How well do first-principles methods describe skutterudite CoSb3?

Formation energy. Calculations give -0.146 eV/atom with r2SCAN-L, -0.173 eV/atom with HSEsol, -0.125 eV/atom with HSE, -0.212 eV/atom with revPBE+D3, -0.139 eV/atom with PBE0, -0.152 eV/atom with RPBE, -0.067 eV/atom with r2SCAN0, -0.182 eV/atom with HSE06+D3, -0.246 eV/atom with DFT-LDA, -0.184 eV/atom with SevenNet-0 (machine-learned potential), -0.142 eV/atom with r²SCAN, -0.148 eV/atom with r2SCAN+rVV10, corrected for spin-orbit coupling, -0.223 eV/atom with GGA-PBEsol and -0.179 eV/atom with GGA-PBE. In the lab it is -67 kJ/mol, or -0.174 eV/atom (formation enthalpy, skutterudite), -15 kcal/mol, or -0.163 eV/atom (formation enthalpy, 298 K), -16 kcal/mol, or -0.173 eV/atom (formation enthalpy, single crystal, 298 K) and -66 kJ/mol, or -0.17 eV/atom (formation enthalpy, 298 K, thermochemical tables).

Poisson's ratio. Calculations give 0.192 with r2SCAN0, 0.213 with BEEF-vdW, 0.21 with r²SCAN, 0.231 with GGA-PBEsol, 0.214 with r2SCAN+D3, 0.234 with DFT-LDA, 0.182 with LAK, 0.203 with HSE, 0.204 with BLYP, 0.215 with RPBE, 0.201 with PBE0, 0.185 with B3LYP, 0.222 with GGA-PBE and 0.225 with optB86b-vdW. Experiment gives 0.2 (skutterudite, 298 K, 99% dense).

Lattice thermal conductivity at 300 K. Calculations give 11.39 W/(m K) with Boltzmann equation in PET-MAD, on a structure that the potential relaxed and DFT didn't, by the Boltzmann equation in a learned potential, 11.33 W/(m K) with Slack's formula on r2SCAN+rVV10's elastic constants, 12.46 W/(m K) with r²SCAN, 12.66 W/(m K) with Boltzmann equation in r2SCAN, 11.38 W/(m K) with GGA-PBEsol and 11.78 W/(m K) with PET-MAD-S 1.6 (machine-learned potential). In the lab it is 0.052 W/(cm K), or 5.2 W/(m K) (thermal conductivity, skutterudite, 298 K, n-type, undoped), 10 W/(m K) (thermal conductivity, skutterudite, 298 K) and 5 W/(m K) (thermal conductivity, skutterudite, 300 K).